Calculated properties

Nb₁₃CuO₃₃ (C2/m) by r²SCAN (remark: has imaginary modes) => electronic permittivity 5.14, refractive index 2.27, birefringence 0.094, reflectance below the gap 0.151, electronic polarisability 92.5 Å³ per formula unit, highest polar longitudinal frequency 1003 cm-1
LaSnTaO6 (Pc) by r2SCAN+rVV10 => density 7.52 g/cm³, energy above competing phases 38 meV/atom, cohesive energy 6.67 eV/atom
Ca2IrO4 (P-62m) by HSE => calculated band gap 1.4 eV
SnRh₂Ca₂ (Immm) by r²SCAN => permittivity at 633 nm (ε1) 0.97, permittivity at 633 nm (ε2) 12
AgCaP (P-62m), silver self-interstitial (Agᵢ) by HSE => transition level above valence band (+1/0) 0.15 eV, transition level below conduction band (+1/0) 0.00 eV
Pr21Fe8C12Bi7 (Fm-3m) by r²SCAN => interband ε2 (3 eV) 13, interband ε2 (5 eV) 9.7
rutile HfO₂ (P4₂/mnm) by PBE0 (remark: without LO-TO splitting) => highest zone-center phonon 805 cm⁻¹; vs observed: HfO2 (P21/c): highest zone-centre phonon 773 cm⁻¹ (Raman scattering)
Hf₂PbSrO₆ (Imm2) by optB86b-vdW => electron effective mass 0.49 electron masses
Ga₄Ni₄Ru₃FeMn₄ (P-43m), +1.5% [111] uniaxial strain by r²SCAN (remark: doubtful) => magnetic moment 1.0 μB per atom
B₄N₂PAs (P3m1), shear strain of +1.5% between the [11-20] and [0001] directions by GGA-PBEsol => lowest optical phonon at the zone centre (negative if imaginary) 126.5 cm⁻¹
amorphous tantalum silicon tellurium oxide (Ta₀.₆₄Si₀.₃Te₀.₀₆O₂.₃₂) by r2SCAN+rVV10 (remark: a learned potential made the glass) => electronic dielectric constant 3.57, static dielectric constant 13.2
Ba2OTe (P4/nmm), interstitial Te by r2SCAN+rVV10 with HSE06 band edges => transition level above valence band (-1/-2) 2.32 eV, transition level below conduction band (-1/-2) 0.29 eV
YRuGa (Pnma) by r²SCAN => mean Bader charge (Y) 1.61 e, mean Bader charge (Ru) -1.32 e, mean Bader charge (Ga) -0.29 e
Cu₃Tm₂CsSe₅ (Cmcm) by HSE (remark: 4f levels left out) => calculated band gap 2.1 eV
In₂AuMg (Cmcm) by r²SCAN => colour CIELAB (L*) 89, colour CIELAB (a*) -2, colour CIELAB (b*) -1, colour CIELAB (C*) 2
Cs2Rb2AgAu3S2Se2 (P1) by GGA-PBEsol (remark: doubtful: it relaxed to a cell whose proportions differ from the given one's by over 8%) => volume 36 Å³ per atom